1. La₂Rh₃Si₅ in Ibam: DFT-r2SCAN E_f -1.00 eV/atom
2. manganese(II) orthovanadate in R-3m: r2SCAN+U volume 11.9 Å3/atom; vs observed: Mn3V2O8 (Cmce): volume 11.96 Å³/atom (153 K, diffraction)
3. LiRhIn₂ in Fm-3m: PBEsol with the coupling to phonons γ 4.66 mJ/(mol K²)
4. sodium bromide in Cmcm: HSE06@PBE computed Eg (direct) 4.859 eV; vs observed: NaBr (Fm-3m): band gap 7.1 eV
5. CsCl₅ in I4/mmm: r2SCAN+rVV10 total magnetic moment per atom 0.00 μB/atom
6. disilicon dinitride oxide in Cmc2₁, at 8 GPa: DFT-PBEsol aggregate shear-wave velocity VS 5.479 km s⁻¹, Debye temperature from elastic wave velocities 802.5 K
7. SrTl₇ in Fm-3m: DFT-PBEsol volume 28.8 Å3/atom
8. lonsdaleite (carbon): DFT-PBEsol incompressibility 451 GPa; vs observed: C (diamond, Fd-3m): bulk modulus 440 GPa
9. YNbSe₄ in P2/m, 2D sheet, 1L: DFT-r2SCAN density of states within about 0.2 eV of the Fermi energy 0.148 states/eV per atom
10. Li4Zn4AsP3 in P-43m: PET-OMAD-S (machine-learned potential) E_f -0.54 eV/atom
11. Mg₃SeO₆ in R3: DFT-r2SCAN total magnetic moment per atom 0.00 μB/atom
12. w-aluminium nitride, +1% (0001) biaxial strain: MEAM (force field) total energy per atom referenced to zero strain 2.290 meV atom⁻¹, avg. in-plane stress (+ = tension) 3.405 GPa
13. LiRuF₆ in R-3, transition: Néel: r2SCAN fit to orders Curie–Weiss temperature ΘCW from exchange parameters fitted to magnetic orderings -18 K
14. MnPd₅Au₂ in P4/mmm: DFT-r2SCAN calculated density 13.11 g/cm3, E_coh per atom 4.05 eV/atom, D(EF) 0.74 per eV per atom
15. CoMn₂F₆ in C2/m: PBE+U volume 14.1 Å3/atom
16. MgMn₂(BO₃)₂ in P2₁2₁2: DFT-r2SCAN maximum atomic magnetic moment μ_max 4.19 Bohr magnetons, saturation magnetic polarisation Js 0.00 T, energy gain of the FM state over the most stable alternative spin configuration -25 meV per magnetic atom